Computed values

According to r2SCAN+rVV10, double perovskite Cs2AgAsCl6 [Fm-3m, #225] has a D_calc of 3.97 g/cm^3, an energy relative to competing phases of -5 meV atom⁻¹ and an atomisation energy per atom of 3.07 eV/atom.
According to r2SCAN meta-GGA, Cs3ScSb2 [Ibam] has an average volume per atom of 48.3 Å³ per atom.
At the r2SCAN meta-GGA level, Hf2Ni2Sn [P-3m1, #164] shows a D_calc of 10.85 g/cm^3, an energy relative to competing phases of 209 meV atom⁻¹, an atomisation energy per atom of 5.46 eV/atom and a N(EF) of 0.16 per eV per atom.
As measured, ZnSeO4 (phase not stated) has a formation enthalpy of -1.1482 eV/atom (298.15 K, solution calorimetry). At the r2SCAN meta-GGA level, ZnSeO4 [I-4, #82] shows an enthalpy of formation of -1.01 eV/atom.
At the RPBE level, alpha-Ta2C [P-3m1, #164] (-3.6% (0001) biaxial strain, out-of-plane dimension fixed) shows an electronic density of states near the Fermi level (within about 0.2 eV) of 0.223 states/eV per atom, a strain energy Es of 77.48 meV atom⁻¹ and an average of the two in-plane principal stresses (tension taken as positive) of -26.19 GPa.
According to DFT (PBEsol), PtCuAl [P3m1] has a room-temperature resistivity of 8.7 micro-ohm cm.
At the r2SCAN+rVV10 level, K2BaPt2Te4 [Immm, #71] shows an enthalpy of formation of -0.96 eV/atom.
At the DFT (PBEsol) level, BaDyS2 [Fd-3m, #227] (wavelength: 555, thickness: 200) shows an a* value of 28, a b* value of -21, a chroma C* of 34, a flat-surface absorptance averaged over the solar spectrum of 49 %, a luminous transmittance in daylight (200 nm film) of 30 % and a width of the photon-energy interval showing hyperbolic behaviour of 0.00 eV.
Experimentally, SiO2 (P42/mnm) has an optical gap of 8.75 eV (single crystal, 290 K, optical absorption threshold). At the r2SCAN meta-GGA level, stishovite (SiO2) [P4_2/mnm, #136] shows a calculated direct band gap of 6.512 eV.
According to AM05, RuPtAgGa [F-43m, #216] has an average volume per atom of 14.7 Å³ per atom.
At the r2SCAN+rVV10 level, Lu2SnTe4 [P2/c, #13] shows a D_calc of 7.12 g/cm^3, an energy relative to competing phases of 23 meV atom⁻¹ and an atomisation energy per atom of 4.40 eV/atom.
According to DFT-LDA, Ta2ZrC3 [I4/mmm, #139] has an average volume per atom of 11.3 Å³ per atom.
According to r2SCAN meta-GGA, Mg2P2O7·2H2O [P1, #1] has a D_calc of 2.85 g/cm^3 and an atomisation energy per atom of 4.79 eV/atom.
In experiments on LiBeF3 (phase not stated), the refractive index is 1.35. At the r2SCAN, of the electrons alone, at long wavelengths level, LiBeF3 [R-3, #148] shows a double refraction of 0.008 and a refr. index of 1.299.
Measurements on MnSe (Fm-3m) find a Curie-Weiss temperature of -361 K (α, magnetic susceptibility). At the PBE linear response level, α-MnSe [Fm-3m] (transition: Néel) shows a Weiss constant θ from linear-response Jij of -566 K, a magnon bandwidth from linear-response theory of 32 meV and a linear-response magnon speed of 16.9 km s⁻¹.
At the vdW-DF-cx level, antifluorite Li2Se [Fm-3m] (at 8 GPa) shows a hole effective mass (harmonic mean over directions) of 0.539 m0.